Computed values

Q: What does DFT-PBEsol give for Ga5PBi3Sb (space group R3m, #160)?
A: The lowest optical phonon at the zone centre (negative if imaginary) is 24.68 cm⁻¹.

Q: What does DFT (r2SCAN) give for HfNbB3 (space group Cmcm, #63)?
A: The states at Fermi level with spin-orbit coupling is 0.14 per eV per atom and the cohesive energy with spin-orbit coupling is 7.16 eV/atom.

Q: What does DFT (r2SCAN) give for Ca3PdSi3 (space group Cmcm, #63)?
A: The absorption of a small sphere in water (400 to 700 nm) is 18 μm²/μm³ and the absorption of a small sphere in water (700 to 1350 nm) is 4.4 μm²/μm³.

Q: What does DFT-PBEsol give for Zr4NbPd3 (space group P4/mmm)?
A: The lowest optical phonon at the zone centre (negative if imaginary) is 49.32 cm⁻¹.

As measured, ZnSe (phase not stated) has a hole mass of 0.6 m_e (300 K, zincblende and wurtzite not distinguished).
Q: What does r2SCAN+rVV10 give for zinc selenide (space group P63mc, #186)?
A: The electrons' distance to the next band at their edge is 0.91 eV, the holes' least distance to the next band, among the states near their edge is 0.00 eV, the hole mass in the lightest direction is 0.92 mₑ, the hole mass in the heaviest direction is 1.14 mₑ, the distance from the holes' edge to the other spin's is 0.00 eV and the holes' distance to the next band at their edge is 0.00 eV.

Task: estimate the DFT (r2SCAN) result for a (20-21) slab of Sr5Al5Si (space group P-6m2, #187).
Answer: surface energy 0.75 J/m2

Q: What does DFT (r2SCAN) give for Ca2CuGe (space group P21/m, #11)?
A: The quadrupole coupling size (Ge) is 20.6 MHz and the highest NQR line (Ge) is 3.36 MHz.

Q: What does DFT (r2SCAN) give for Au5AlSn4 (space group P-1, #2)?
A: The states at the Fermi level is 0.36 per eV per atom.

Q: What does r2SCAN with HSE06 band edges give for Ni(Zr) in NaCuZrS3 (space group Cmcm, #63)?
A: The zero phonon line (electron capture at charge -1) is 0.86 eV, the relaxation energy (electron capture at charge -1) is 0.64 eV, the mean phonon energy (electron capture at charge -1) is 28 meV, the lower bound on the Huang Rhys factor (electron capture at charge -1) is 22.4 and the classical barrier to nonradiative capture (electron capture at charge -1) is 0.02 eV.

Q: What does r2SCAN+U+rVV10 shifted to the HSE06 gap give for TlCoMnCl6 (space group P1)?
A: The theoretical onset above band gap is 0.13 eV, the onset of direct absorption at 10 per μm is 1.38 eV, the direct absorption at 589 nm is 7.8 per μm and the efficiency of an ideal solar cell 0.5 μm thick by direct absorption is 28.3 %.

Task: estimate the HSE03 result for LaNiCuGa (space group R3m, #160) (-3% uniaxial deformation along [1-100]).
Answer: theoretical band gap 0.00 eV

Q: What does r2SCAN+rVV10 give for Cu2WTe4 (space group P-42m)?
A: The vibrational free energy (50 K) is 23 meV/atom, the vibrational free energy (100 K) is 16 meV/atom, the vibrational free energy (200 K) is -10 meV/atom, the vibrational free energy (298 K) is -47 meV/atom, the vibrational free energy (600 K) is -206 meV/atom and the vibrational free energy (1000 K) is -477 meV/atom.

Task: estimate the DFT (r2SCAN) result for In2GaF8 (space group C2/m).
Answer: elastic constant (C46) 8.1 GPa

Task: estimate the DFT (r2SCAN) result for ordered Cd0.6Zn0.4Se0.8Te0.2 (space group Cm, #8).
Answer: lowest optical phonon at the zone centre (negative if imaginary) 36.89 cm⁻¹

Q: What does r2SCAN with HSE06 band edges give for Sc(Si) in alpha-silicon nitride (space group P31c, #159) (6c lattice site at (0.08, 0.51, 0) in reduced coordinates) (remark: further charges may be stable)?
A: The transition level above valence band (+1/-1) is 0.89 eV and the transition level below conduction band (+1/-1) is 5.24 eV.

Q: What does r2SCAN+DMFT at 600 K with a fixed double counting give for CrAl15C12 (space group R3m, #160) (double counting: fixed, bands: r2scan, kelvin: 600)?
A: The magnetic ions' share of the states at the poorer edge of the gap by DMFT, taken as 0 if there is no gap or a wide band sets it is 0.00 %.

Q: What does r2SCAN+rVV10 give for Ba13Sn8Si6As22 (space group I-42m, #121)?
A: The field gradient Vzz (Sn) is -15.2 ×10²¹ V/m² and the field gradient's asymmetry (Sn) is 0.27.

Task: estimate the DFT-PBEsol result for a (110) slab of VNi2Al3 (space group P4/mmm, #123) (7.8 Å slab).
Answer: density of states within about 0.2 eV of the Fermi level 0.665 states/eV per atom

Task: estimate the DFT (r2SCAN) result for Sr3La (space group P63/mmc, #194).
Answer: mean Bader charge (Sr) 0.70 e and mean Bader charge (La) -2.10 e

Measurements on LiGaO2 (Pna21) find an optical gap of 5.6 eV (at an unstated temperature, on a sample made by ion exchange).
Task: estimate the RS-DDH result for α-lithium gallate.
Answer: theoretical band gap 6.90 eV

In experiments on CeCo3B2 (P6/mmm), the volume is 11.23 Å³/atom (diffraction).
Task: estimate the rev-vdW-DF2 result for CeCo3B2 (space group P6/mmm, #191).
Answer: volume 10.9 Å³/atom

Q: What does r2SCAN with spin–orbit coupling give for hole-type charge carriers in Na2Zn2Si2O7 (space group Ama2, #40)?
A: The Seebeck coefficient at 300 K (doping 1e+18 per cm³) is 746 μV/K, the Seebeck coefficient at 300 K (doping 1e+19 per cm³) is 548 μV/K, the Seebeck coefficient at 300 K (doping 1e+20 per cm³) is 350 μV/K and the Seebeck coefficient at 300 K (doping 1e+21 per cm³) is 161 μV/K.

Task: estimate the r2SCAN+rVV10 result for melt-quenched amorphous Si25.8Ba6Ge3.5O64.7 (remark: a learned potential made the glass; this method failed its lab check; its conductivities tend to be low).
Answer: Allen-Feldman thermal conductivity at 300 K 0.688 W/(m K) and thermal diffusivity at 300 K 0.395 mm²/s

Task: estimate the r2SCAN+rVV10 result for the TiS3 monolayer/TiS2 interface.
Answer: unrelaxed work of separation 0.291 J/m², spacing 3.275 Å, work function of the contact 5.924 eV and change of vacuum level on adding the sheet -0.337 eV

Task: estimate the DFT (r2SCAN) result for Mg3WN4 (space group Pmn21).
Answer: theoretical least direct gap slope with log volume -2.34 eV and hydrostatic bulk modulus 128 GPa

Q: What does r2SCAN+rVV10 give for a Ce(001) coating on ZrO2-ended BaZrO3(001) (cubic perovskite structure) (remark: this method failed a lab check: a work of adhesion's change between two substrates)?
A: The work of separation is 1.53 J/m², the work of adhesion (at most twice the metal's surface energy) is 1.53 J/m² and the contact angle is 87.2 degrees.

Q: What does DFT (r2SCAN) give for TiFe3Co4 (space group Pmmm)?
A: The wavelength (dip in reflectance) is 480 nm and the reflectance (dip in reflectance) is 55 %.

Task: estimate the hybrid DFT (HSE06) result for V(Zn) in ordered Cd0.5Zn0.5Se (space group P-4m2, #115) (remark: further charges may be stable).
Answer: transition level above valence band (+2/0) 0.37 eV, transition level below conduction band (+2/0) 1.47 eV, transition level above valence band (0/-2) 0.72 eV and transition level below conduction band (0/-2) 1.12 eV

Q: What does DFT (r2SCAN) give for Ta2Cr (space group Cmcm, #63)?
A: The magnetic moment is 0.00 μB/atom.

Q: What does DFT-PBEsol give for Cd4SnTe5 (space group R-3m, #166)?
A: The density of states within about 0.2 eV of the Fermi level is 0.188 states/eV per atom.

Q: What does DFT (r2SCAN) give for perovskite lanthanum rhodate?
A: The magnetic moment is 0.00 μB/atom.

Q: What does HSE06 with spin–orbit coupling give for tetragonal ruthenium sesquisilicide?
A: The undoped Seebeck coefficient (a, 600 K) is 107 μV/K, the undoped Seebeck coefficient (c, 600 K) is 734 μV/K and the undoped Seebeck coefficient (c, 900 K) is 520 μV/K.